Pd4Au3Al (space group No. 139), neutral Au_Al, 32-atom simulation cell by DFT (r2SCAN) → near-Fermi-level density of states (DOS, window half-width ≈ 0.4 eV) 0.449 states/eV per atom
CaMnSbO6 (space group No. 163) by r2SCAN+U → fractional change in magnetic moment per fractional change in volume 0.39, inverse volume compressibility 98.8 GPa
C16H12N2O5 (space group P-1) by DFT (r2SCAN) → r2SCAN Eg w/o SOC 1.40 eV
NiCuAu6 (space group No. 139) by DFT (r2SCAN) → distance between the nearest copper and gold atoms 2.64 Å, distance between the nearest nickel and gold atoms 2.64 Å, closest Au–Au contact distance 2.90 Å
Li5Au2Tl (space group No. 139) by DFT (r2SCAN) → real dielectric function ε1(633 nm) -23, absorptive part ε2 of the complex permittivity for 633 nm light 12
Cu9Al3Si (space group No. 215) by DFT (r2SCAN) → density ρ 7.10 g cm⁻³, energy relative to competing phases 25 meV/atom, E_coh 4.05 eV/atom, DOS(EF) 0.17 per eV per atom
W5Mo7 (space group No. 10), neutral V_W (site 3 of 4), 24-atom simulation cell by SCAN+rVV10 → near-Fermi-level density of states (DOS, window half-width ≈ 0.4 eV) 0.529 states/eV per atom
cubic perovskite AgNiF3 (space group No. 221) by r2SCAN+U → Ag 4d PDOS per atom integrated over occupied states 10, occupied Ag 4d band center relative to the valence band maximum -0.51 eV, Ni 3d PDOS per atom integrated over occupied states 8.1, occupied Ni 3d band center relative to the valence band maximum -1.63 eV, F 2p PDOS per atom integrated over occupied states 5.7, occupied F 2p band center relative to the valence band maximum -3.29 eV
Y3ScO6 (space group R-3), at 300 K by DFT (r2SCAN) → lattice thermal conductivity κL 13 W/mK, lattice thermal conductivity κ_pure of isotopically pure material 13 W/mK, phonon thermal conductivity κph in grains of size 100 nm 6.5 W/mK, lattice component of thermal diffusivity 5.4 mm²/s, CV/V 2.34 MJ/(m³ K), Cv-weighted anharmonic phonon linewidth as % of frequency 1.4
Hf4Au4InGa3 (space group P-43m), at 3 GPa by DFT (PBEsol) → wavenumber of the lowest-lying optical phonon at the Brillouin zone centre (negative if imaginary) 82.19 cm^-1
BiRhO3 (space group No. 63), gap: HSE06, wavelength: 589, thickness: 500 by r2SCAN with independent particles and HSE06's gap → variation of the optical absorption onset with polarisation 0.09 eV, α at λ = 589 nm 0.00 per μm, theoretical maximum solar cell efficiency for a film 500 nm thick 13.4 %, independent-particle electronic dielectric constant 8.29
Cr2Pd5Pt5 (space group C2/m) by DFT (r2SCAN) → atomic volume 14.8 A^3/atom
cubic CdF2, 300 K by DFT (r2SCAN) → lattice thermal conductivity κL 4.5 W/mK, lattice thermal conductivity κ_pure of isotopically pure material 4.5 W/mK, phonon thermal conductivity κph in grains of size 100 nm 4.0 W/mK, lattice component of thermal diffusivity 1.6 mm²/s, CV/V 2.84 MJ/(m³ K), Cv-weighted anharmonic phonon linewidth as % of frequency 7.2 [observed: thermal conductivity 4.4 W/(m K) (300 K, steady-state longitudinal heat flow)]
Ca4MgTe5 (space group R-3m) by r2SCAN+rVV10 → atomic volume 30.8 A^3/atom
bilayer SrHI by r2SCAN+rVV10 (remark: this method failed a lab check: normal stiffness) → normal stiffness Kn 23.6 GPa/nm
Ir2RhNi (space group No. 119) by DFT (PBEsol) → θD from elastic constants 447.1 K
CuAuGa4 (space group P4/mmm) by DFT (r2SCAN) → vib. free energy (50 K) 24 meV/atom, vib. free energy (100 K) 19 meV/atom, vib. free energy (200 K) -5 meV/atom, vib. free energy (298 K) -40 meV/atom, vib. free energy (600 K) -192 meV/atom, vib. free energy (1000 K) -453 meV/atom
InSn2Te3 (space group No. 164) by DFT (PBEsol) → formation energy per atom -0.28 eV/atom
palmierite-type Ba3Nb2O8, (10-11)-oriented surface by r2SCAN+rVV10 (remark: edges about 1.4 eV deeper on a face of like energy) → semilocal electron affinity χ = E_vac − EC -0.21 eV, VBM depth below vacuum (semi-local functional) 5.02 eV
BaSrCa2O2Te2 (space group No. 156), +1.2% isotropic strain within the (0001) plane by DFT (PBEsol) → elastic strain energy 1.355 meV/atom, average of the two in-plane principal stresses (tension taken as positive) 0.623 GPa
Bi2Sb2Te3Se3 (space group R3m) by r2SCAN+rVV10 and r2SCAN → position of the strongest infrared absorption band 73 cm^-1, intensity of the strongest IR band 5313 km/mol, summed IR intensity ΣI_IR 6082 km/mol, highest infrared-active longitudinal optical mode frequency 185 cm^-1
YSbAs2 (space group No. 6) by r2SCAN+rVV10 → intraband plasma frequency 1.15 eV, root-mean-square Fermi velocity 5.63 ×10⁵ m/s, ρ·λ 221 ×10⁻¹⁶ Ω m², minimum plasma frequency 0.31 eV, maximum plasma frequency 1.46 eV, electrical resistivity times electron mean free path (ρ·λ) for transport along the best axis 150 ×10⁻¹⁶ Ω m²
SrLaNiRuO6 (space group Pc), at 600 K by r2SCAN+U → lattice thermal conductivity κL 2.2 W/mK, lattice thermal conductivity κ_pure of isotopically pure material 2.2 W/mK, phonon thermal conductivity κph in grains of size 100 nm 1.8 W/mK, lattice component of thermal diffusivity 0.68 mm²/s, CV/V 3.20 MJ/(m³ K), Cv-weighted anharmonic phonon linewidth as % of frequency 5.4
Ca3Ni (space group Pnma) by DFT (r2SCAN) → formation energy per atom -0.06 eV/atom
Si–Al–Sc–O–N glass (20.3 at.% Si, 12.3 at.% Al, 5.8 at.% Sc, 49.3 at.% O and 12.3 at.% N) by DFT (r2SCAN) (remark: a learned potential made the glass) → formation energy per atom -2.660 eV/atom
CuV6O15 (space group No. 1) by r2SCAN+U shifted to the HSE06 gap → theoretical absorption onset energy minus bandgap 0.00 eV, optical absorption edge at 10 μm⁻¹ (direct transitions only) 1.39 eV, direct-transition absorption coefficient α(589 nm) 9.4 per μm, theoretical maximum power conversion efficiency of a 0.5 μm thick solar cell from direct absorption 27.2 %
BaBO3 (space group No. 1), at 4.5 GPa by evGW0@r2SCAN → theoretical lowest direct bandgap 6.655 eV
Sc2NiZn3 (space group No. 166) by DFT (r2SCAN) → atomic volume 15.7 A^3/atom
Mg2Cd3S3Se2 (space group No. 44) by TM (remark: doubtful: it includes the strain energy of another functional's geometry) → formation energy per atom -0.90 eV/atom
orthorhombic perovskite LaTmO3, Tm_La, at the chemical potential limit most favorable to the defect by r2SCAN with HSE06 band edges (remark: further charges may be stable) → E_form (EF at midgap) 0.92 eV
CrZrVO6 (space group No. 102) by hybrid DFT (HSE06) → magnitude of the largest Cr magnetic moment within atomic spheres 2.39 μ_B, magnitude of the largest V magnetic moment within atomic spheres 0.11 μ_B
Ni2AgCuAl6 (space group No. 156) by DFT (PBEsol) → near-Fermi-level density of states (DOS, window half-width ≈ 0.2 eV) 0.206 states/eV per atom